First-principles data

SnCa2Sb2 (space group Immm)
functional: MACE-MPA-0 (machine-learned potential)
lowest zone-centre optic mode frequency (negative when imaginary): 57.48 cm-1

MgSnPb2Se4 (space group Pm)
functional: GGA-PBEsol
lowest zone-centre optic mode frequency (negative when imaginary): 20.91 cm-1

Be4Li2NaKP4 (space group C2/m)
functional: GGA-PBEsol
lowest zone-centre optic mode frequency (negative when imaginary): 102.2 cm-1
mean high-frequency relative permittivity: 8.343
zero-frequency electronic refractive index (directional average): 2.888

MnCoSi4 (space group P4/mmm), on the lattice of MnOsSi4
functional: HSE
lowest zone-centre optic mode frequency (negative when imaginary): 115.9 cm-1

Y2Si2S7 (space group C2/m)
functional: MACE-MPA-0 (machine-learned potential)
lowest zone-centre optic mode frequency (negative when imaginary): -150.4 cm-1

PtCo (space group R-3m), on the lattice of RhPt
functional: r²SCAN
lowest zone-centre optic mode frequency (negative when imaginary): -41.64 cm-1

Al2In3P2As3 (space group R3m), on the lattice of In3Ga2P2As3
functional: r²SCAN
lowest zone-centre optic mode frequency (negative when imaginary): 37.29 cm-1

NbTaHf (space group I4mm)
functional: GGA-PBEsol
lowest zone-centre optic mode frequency (negative when imaginary): 111.6 cm-1
basal-plane resistivity due to electron-phonon scattering at room temperature: 34.52 micro-ohm cm
ρph(300 K) along c: 63.09 micro-ohm cm
electron-phonon coupling parameter: 1.272
mean free path of electrons at room temperature: 1.872 nm
expt.: NbTaHf (alloy, Im-3m): electron–phonon coupling constant 0.868 (by McMillan's formula, McMillan formula)